DFT results

- Be6CdHgS8 [F-43m]: r2SCAN-L (remark: doubtful: it includes the strain energy of another functional's geometry) energy of formation -0.9 eV/atom
- L12 TiIr3 [Pm-3m], +2% biaxial strain in the (001) plane: rev-vdW-DF2 lowest optical phonon at the zone centre (negative if imaginary) 117.9 cm⁻¹
- La2Zr2O7 (lanthanum zirconate) [C2/m], La on the Zr site (La_Zr): r2SCAN with HSE06 band edges transition level above valence band (+2/+1) 0.78 eV, transition level below conduction band (+2/+1) 4.86 eV, transition level above valence band (0/-1) 1.47 eV, transition level below conduction band (0/-1) 4.17 eV
- holmium stannate pyrochlore: DFT-HSE06 (remark: 4f levels left out) calculated least direct gap 4.53 eV, calculated band gap with spin-orbit coupling 4.51 eV, calculated least direct gap with spin-orbit coupling 4.51 eV
- SrAs2O6 [P-31m], (10-11) surface, ending in 2 O over As: DFT-r2SCAN surface energy 0.7 J/m2
- CaYPt2In4 [Amm2]: DFT-r2SCAN elastic constant (C44) 31.2 GPa, elastic constant (C55) 45.3 GPa, elastic constant (C66) 68.5 GPa
- Cd2Zn3S2Se3 [R3m], +2% biaxial strain in the (11-20) plane, other dimensions held: DFT-r2SCAN lowest optical phonon at the zone centre (negative if imaginary) 31.44 cm⁻¹
- Tb2CuGe4O12 [P-1], at 300 K: DFT-r2SCAN lattice thermal conductivity within one 100 nm grain (a) 2.8 W/(m K), lattice thermal conductivity within one 100 nm grain (b) 2.9 W/(m K), lattice thermal conductivity within one 100 nm grain (c) 2.8 W/(m K)
- Mn3CdGe2 [P6/mmm]: DFT-PBEsol net moment 1.1 μB/atom
- PuO2Cl2 [Pnma]: DFT-r2SCAN nearest neighbours (Pu–O) 1.71 Å, nearest neighbours (Pu–Cl) 2.73 Å
- SnGeOF2 [C2/m]: r2SCAN + spin-orbit coupling valence spin splitting 0.00 meV, valence spin splitting coefficient α 0.00 eV Å, conduction spin splitting 0.00 meV, conduction spin splitting coefficient α 0.00 eV Å
- LaNiPt [P-6m2]: DFT-r2SCAN states at the Fermi level per eV per atom of its element (La 5d) 0.53, states at the Fermi level per eV per atom of its element (La 4f) 0.037, states at the Fermi level per eV per atom of its element (Ni 3d) 0.36, states at the Fermi level per eV per atom of its element (Pt 5d) 0.17
- Cu2Co3Mn3O16 [Cm]: r2SCAN+U volume 10 Å³/atom
- Ti2FePdSb2 [I-42d], at 5 GPa: DFT-HSE06 volume 17 Å³/atom
- Ba8PtAu2 [C2/m], (221) facet, terminated by Au over Ba: DFT-r2SCAN work function 2.3 eV
- AuInO2 [R-3m]: DFT-HSE06 calculated least direct gap 2.50 eV, calculated band gap with spin-orbit coupling 0.99 eV, density 9.68 g/cm³, energy above competing phases 23 meV/atom
- Y5AlN6 [Cmmm], on the lattice of Sc5AlN6: DFT-PBEsol density of states within about 0.4 eV of the Fermi level 0.104 states/eV per atom
- ScVB4, thin film exposing the (11-20) face, about 8 Å thick, with Lu for the outermost Sc: DFT-r2SCAN calculated band gap 0.0 eV
- AlCu [I41/amd]: SG4 volume 13 Å³/atom; vs lab value: AlCu (C2/m): volume 14.03 Å³/atom (diffraction)
- YAG (Y3Al5O12) [Ia-3d], Mo on Y's site: r2SCAN with HSE06 band edges unpaired electrons (charge +3) 0.00, unpaired electrons (charge +2) 1, unpaired electrons (charge +1) 2, unpaired electrons (charge -1) 0.00
- FeSO3 [R-3]: r2SCAN+U bulk modulus 76 GPa
- Pr(HPO3)(H2PO2)·2H2O [P212121], (010) facet, terminated by HO over H, from the bulk band edges: DFT-HSE06 (remark: 4f levels left out) surface ionization energy 8.1 eV
- Sr3MgIn [Cmcm], (001) facet, 5.8 Å film: HISS density of states within about 0.2 eV of the Fermi level 0.657 states/eV per atom
- SrGeP2 [I-42d]: DFT-r2SCAN hole mass (harmonic mean over directions) 0.356 m_e